Simulation summary

Formula  Symmetry  experiment  Functional  Result
C3H9AsN6O4  P-1  -  r2SCAN+rVV10  shear modulus 9.1 GPa; Young's modulus 24.2 GPa; Poisson ratio 0.33; density 2.07 g/cm³; hydrostatic bulk modulus 18.8 GPa; universal anisotropy index 7.7
C8H5CuN2O2  P2_1/c  -  r2SCAN+rVV10  shear modulus 8.8 GPa; Young's modulus 23.0 GPa; Poisson ratio 0.32; density 2.23 g/cm³; hydrostatic bulk modulus 18.9 GPa; universal anisotropy index 2.4
Pd2NbGa  P4/mmm  -  r2SCAN meta-GGA  shear modulus 67.3 GPa; Young's modulus 180 GPa; Poisson ratio 0.34; density 10.2 g/cm³; hydrostatic bulk modulus 189 GPa; universal anisotropy index 0.91
Re6P13  R-3  -  r2SCAN meta-GGA  shear modulus 112 GPa; Young's modulus 280 GPa; Poisson ratio 0.25; density 8.49 g/cm³; hydrostatic bulk modulus 185 GPa; universal anisotropy index 0.45
AgAuZn  P6_3/mmc  -  r2SCAN meta-GGA  shear modulus 27.2 GPa; Young's modulus 75.8 GPa; Poisson ratio 0.39; density 12.5 g/cm³; hydrostatic bulk modulus 118 GPa; universal anisotropy index 0.66
BeTe  P4_2/mnm  BeTe (zinc blende (B3), F-43m): bulk modulus = 66.8 GPa (powder, 300 K); BeTe (zincblende, F-43m): density = 5.09 g/cm³ (calculated density)  r2SCAN meta-GGA  shear modulus 26.4 GPa; Young's modulus 68.1 GPa; Poisson ratio 0.29; density 4.77 g/cm³; hydrostatic bulk modulus 53.2 GPa; universal anisotropy index 0.98
Co13Ni2  P-1  -  r2SCAN meta-GGA  shear modulus 86.7 GPa; Young's modulus 228 GPa; Poisson ratio 0.32; density 8.93 g/cm³; hydrostatic bulk modulus 205 GPa; universal anisotropy index 3.5
SrHgSn  P6_3/mmc  -  r2SCAN+rVV10  shear modulus 26 GPa; Young's modulus 64 GPa